Simulation summary

When conduction electrons in Ba3Al2P4 (C2/c) is calculated with r2SCAN+SOC, the maximum PF/τ at 300 K is 8.9 ×10¹⁰ W/(m K² s), the maximum PF/τ at 600 K is 24 ×10¹⁰ W/(m K² s) and the maximum PF/τ at 900 K is 33 ×10¹⁰ W/(m K² s).
In experiments on TmCd3 (Cmcm), the volume is 22.60 Å³/atom (diffraction). We ran r²SCAN on TmCd3 (Pm-3m) and found that its V/N is 24 Å3/atom.